| crystal | symmetry | case | functional | average volume per atom [Å3/atom] | measured |
|---|---|---|---|---|---|
| Ca2CuRh3O8 | Cm | - | DFT (r2SCAN) | 12.7 | - |
| monoclinic Au₄CaSrY₂Zn₄ | C2/m | +1.2% biaxial strain parallel to (001) | hybrid DFT (HSE06) | 23.0 | - |
| cubic Hf₃OTa | Pm3̄m | +4.5% strain applied along the [110] axis | AM05 | 17.2 | - |
| cubic PYb | Fm3̄m | - | vdW-DF3-opt2 | 21.6 | volume 21.39 Å³/atom (diffraction) |
| cubic CuNi₇ | Fm3̄m | - | DFT-PBEsol | 10.5 | - |
| Ca4O3 | R-3m | - | rev-vdW-DF2 | 16.7 | - |
| orthorhombic BaO₆SrZr₂ | Imm2 | - | DFT-PBEsol | 14.1 | - |
| orthorhombic CoIrMo₂Ru₂Si₆ | Fmm2 | - | DFT-PBEsol | 15.0 | - |
| tetragonal Co₂Ni₂Pt₃ | I4mm | +2.4% strain applied along the [110] axis | hybrid DFT (HSE06) | 13.6 | - |
| tetragonal AcBLi₂S₄ | I4̄2m | - | DFT (r2SCAN) | 19.0 | - |
| triclinic FeHfNS₂ | P1̄ | - | r²SCAN+rVV10 | 15.7 | - |
| wurtzite BeO | P6₃mc | - | PBEsol+D3 | 6.9 | volume 6.90 Å³/atom (diffraction) |